1. carbon dioxide (Pbcn, #60), under an applied pressure of 2 GPa: MACE-MPA-0+D3(BJ) (machine-learned potential) atomic volume 13.9 Å³ per atom [measured: CO2 (Pa-3) at ambient pressure: volume = 14.82 Å³/atom (150 K, diffraction)]
2. Nb₆Mo₅Ni (Immm, #71): HSE06 hybrid DFT enthalpy of formation -0.11 eV/atom
3. Bi₃W₂AsO₁₂ (P1, #1): AMSET without the carriers' screening of phonons (r2SCAN's bands fitted to HSE06's, with spin-orbit coupling) electron mobility at 900 K (AMSET) 1 cm² V⁻¹ s⁻¹, maximum n-type power factor at 900 K (AMSET) 2.6 μW/(cm K²), thermoelectric power from AMSET for 10¹⁹ electrons/cm³ at 900 K -460 μV K⁻¹, maximum n-type thermoelectric figure of merit at 900 K for an assumed κL 0.18, electron drift mobility along the second-best axis at T = 900 K from AMSET 2 cm² V⁻¹ s⁻¹, intrinsic electron–polar-phonon scattering rate at 900 K 952.3 per ps
4. NbRuB (Pmma, #51): r2SCAN meta-GGA G-modulus 147 GPa, modulus of elasticity 376 GPa, Poisson's ratio 0.28, mass density 9.32 g/cc, B 288 GPa, universal anisotropy index (5G_V/GR + KV/KR − 6) 1.1